{"formula": "MoO3", "sg": "Ama2, no. 40", "lab value": "MoO3 (orthorhombic MoO3 type, Pnma): formation enthalpy = -180.3 kcal/mol (298 K)", "xc": "r2SCAN+rVV10", "E_form [eV atom⁻¹]": -2.06}
{"formula": "BaPt2O3", "sg": "Cmmm, no. 65", "xc": "r2SCAN+rVV10", "magnetic moment per atom [μB per atom]": 0.00}
{"formula": "rock salt SrS", "sg": "Fm-3m, no. 225", "case": "at a pressure of 2 GPa", "lab value": "SrS (Fm-3m) at ambient pressure: volume = 27.26 Å³/atom (diffraction)", "xc": "DFT (LDA)", "cell volume per atom [Å3/atom]": 25.2}
{"formula": "MnW4I14", "sg": "Cm", "xc": "r2SCAN+U+rVV10", "site magnetic moment (max.) [μB]": 4.42, "volume magnetization μ0M [T]": 0.00}
{"formula": "Mn3CrWN5", "sg": "P21", "xc": "r2SCAN+rVV10", "site magnetic moment (max.) [μB]": 3.67, "volume magnetization μ0M [T]": 0.19, "spin polarization ratio at the Fermi energy (absolute value) [%]": 100, "min(E_non-FM) − EFM [meV per magnetic atom]": -211}
{"formula": "KNaNi2O4", "sg": "Cmcm, no. 63", "xc": "r2SCAN+U", "site magnetic moment (max.) [μB]": 1.01, "volume magnetization μ0M [T]": 0.00, "min(E_non-FM) − EFM [meV per magnetic atom]": -5}
{"formula": "Ti2Ag", "sg": "I4/mmm, no. 139", "xc": "DFT-PBEsol", "elastic modulus C13 [GPa]": 116.1, "elastic modulus C33 [GPa]": 155.1, "elastic modulus C44 [GPa]": 77.00, "polycrystalline Poisson's ratio ν (Hill average)": 0.334, "longitudinal wave velocity of the polycrystalline aggregate [km/s]": 5.237, "polycrystalline transverse sound velocity [km/s]": 2.613}
{"formula": "RbNa2B3O6", "sg": "C2/c, no. 15", "case": "element: Na", "xc": "a learned potential, harmonic, on a structure that the potential relaxed and DFT didn't", "lowest zone-center optical phonon frequency (MLIP, imaginary shown as negative) [cm⁻¹]": 43, "highest zone-centre mode wavenumber from an ML force field neglecting LO/TO splitting [cm⁻¹]": 1571, "lowest cell-doubling zone-boundary phonon frequency (MLIP, imaginary modes shown as negative) [cm⁻¹]": -35, "wavenumber of the largest imaginary mode from a machine-learned force field (written as negative, 0 if absent) [cm⁻¹]": -35, "upper limit of the phonon spectrum predicted by an ML potential [cm⁻¹]": 1577}
{"formula": "TiTaTe4", "sg": "P2/m, no. 10", "xc": "r2SCAN+rVV10", "E_form [eV atom⁻¹]": -0.60}
{"formula": "2H-WTe2", "sg": "P63/mmc", "lab value": "WTe2 (Pmn21): formation enthalpy = -38 kJ/mol (single crystal, 298.15 K, fluorine combustion calorimetry)", "xc": "rev-vdW-DF2", "E_form [eV atom⁻¹]": -0.05}
{"formula": "TlAgSe", "sg": "F-43m", "xc": "r2SCAN, of the electrons alone, at long wavelengths", "birefringence": 0.000, "refractive index n": 4.882}
{"formula": "KSb(BF4)F3", "sg": "R3m, no. 160", "xc": "r2SCAN+rVV10", "density [g/cm3]": 3.09, "energy relative to competing phases [meV/atom]": 117, "cohesive energy Ec [eV atom⁻¹]": 4.48}
{"formula": "rock salt BaSe", "case": "at a pressure of 8 GPa", "lab value": "BaSe (Fm-3m) at ambient pressure: highest zone-centre phonon = 100 cm⁻¹ (infrared reflection TO mode)", "xc": "DFT-PBEsol", "remark": "without LO-TO splitting", "highest-frequency Γ mode without LO–TO splitting [cm⁻¹]": 142}
{"formula": "LiHg", "sg": "Pm-3m, no. 221", "case": "at the lattice parameters of LiPb", "xc": "DFT-PBEsol", "remark": "without LO-TO splitting", "highest-frequency Γ mode without LO–TO splitting [cm⁻¹]": 175}
{"formula": "Zn2SeTe", "sg": "P-4m2, no. 115", "xc": "PET-OMAD-S (machine-learned potential)", "bulk modulus B [GPa]": 55}
{"formula": "FeCl2", "sg": "R-3, no. 148", "lab value": "FeCl2 (R-3m): volume = 21.91 Å³/atom (diffraction)", "xc": "DFT-PBE", "cell volume per atom [Å3/atom]": 23.1}
{"formula": "B2O3-II", "lab value": "density = 3.11 g/cm³ (B2O3-II); B2O3 (hexagonal, P3121): cohesive energy = 6.4718 eV per atom (0 K)", "xc": "r2SCAN+rVV10", "density [g/cm3]": 3.13, "energy relative to competing phases [meV/atom]": -1864, "cohesive energy Ec [eV atom⁻¹]": 6.81}
{"formula": "Ru2AlSi", "sg": "P4/mmm, no. 123", "case": "1:1 superlattice", "xc": "DFT-PBEsol", "remark": "doubtful", "N(E) within ~0.4 eV of EF [states/eV per atom]": 0.406}
{"formula": "PdIn", "sg": "Pm-3m, no. 221", "xc": "DFT-r2SCAN", "magnetic moment per atom [μB per atom]": 0.00}
{"formula": "LiBaPd", "sg": "P6_3/mmc, no. 194", "case": "(11-20) face", "xc": "DFT-r2SCAN", "electron work function [eV]": 2.51}
{"formula": "Ti2PbC", "sg": "P6_3/mmc, no. 194", "xc": "r2SCAN+rVV10", "energy width of the hyperbolic regime [eV]": 0.00, "chroma C*": 4, "L* colour parameter": 75, "CIE a*": 2, "b*": 3, "lowest plasma energy ħω_p over all polarisations [eV]": 2.74}
{"formula": "Hf2Ir2GeTe", "sg": "P-4m2, no. 115", "xc": "DFT-PBE", "calculated band gap Eg [eV]": 0.00}
{"formula": "delafossite CoPdO2", "sg": "R-3m, no. 166", "xc": "r2SCAN+rVV10", "E_form [eV atom⁻¹]": -1.11}
{"formula": "Si", "sg": "C2/m, no. 12", "lab value": "Si (Fd-3m): volume = 20.02 Å³/atom (300 K, diffraction)", "xc": "DFT-r2SCAN", "cell volume per atom [Å3/atom]": 21.5}
{"formula": "LiGaO2", "sg": "I-42d, no. 122", "lab value": "LiGaO2 (orthorhombic, Pna21): band gap = 5.6 eV; LiGaO2 (orthorhombic, class 2mm, Pna21): density = 4.19 g/cm³", "xc": "DFT-HSE06", "calculated Eg (direct) [eV]": 5.08, "density [g/cm3]": 4.19}
{"formula": "Hg2PBr", "sg": "R3m", "case": "sheet, 1 layer", "xc": "PBE+D3(BJ)", "cleavage energy [J/m^2]": 0.31}
{"formula": "BaSrF4", "sg": "P4/mmm, no. 123", "xc": "DFT-PBE", "calculated band gap Eg [eV]": 6.42}
{"formula": "KTlSeO3", "sg": "P6_3, no. 173", "xc": "DFT-r2SCAN", "magnetic moment per atom [μB per atom]": 0.00}
{"formula": "MoWS2Te2", "case": "2D sheet", "xc": "DFT-PBEsol", "remark": "doubtful", "ionization energy [eV]": 5.87}
{"formula": "Li2TiSiO5", "sg": "P4/nmm, no. 129", "xc": "DFT-r2SCAN", "cell volume per atom [Å3/atom]": 10.1}
{"formula": "CuV4S8", "sg": "F-43m, no. 216", "xc": "DFT-r2SCAN", "density [g/cm3]": 3.84, "energy relative to competing phases [meV/atom]": 6, "cohesive energy Ec [eV atom⁻¹]": 4.58, "density of states at the Fermi energy [per eV per atom]": 0.67}
{"formula": "PaBO4", "sg": "I4_1/amd, no. 141", "xc": "DFT-r2SCAN", "calculated EP at the smallest direct gap [eV]": 0.00}